We ran RS-DDH on ordered Ga₀.₄Al₀.₆P₀.₆As₀.₄ (Imm2, orthorhombic) (at 1 gigapascals) and found that its calculated smallest direct gap is 2.226 eV.
When rubidium sodium iridium bromide (Rb₂NaIrBr₆) (P3̄m1, trigonal) is calculated with r2SCAN+rVV10, the gap slope with pressure is -125 meV/GPa, the calculated gap slope with log volume is 1.41 eV, the calculated least direct gap slope with log volume is 1.33 eV and the hydrostatic bulk modulus is 11.3 GPa.
We ran r2SCAN meta-GGA on PbZrO3 (Pnma) and found that its bulk modulus is 164 GPa. When PbZrO3 (orthorhombic (I), Pbam) is measured, the bulk modulus is 154 GPa (K0' fixed at 4, Birch-Murnaghan fit, X-ray diffraction).
We ran r2SCAN+rVV10 on InGeTe₃ (R3̄, rhombohedral) (absolute temperature 300 K) and found that its lattice thermal conductivity (a) is 2.2 W/(m K), its lattice thermal conductivity (b) is 2.2 W/(m K) and its lattice thermal conductivity (c) is 0.70 W/(m K). As measured, it has a thermal conductivity of 0.75 W/(m K) (polycrystal, 95% dense, 295 K, laser flash) and a thermal conductivity of 0.78 W/(m K) (polycrystal, 295 K, laser flash with Dulong-Petit heat capacity).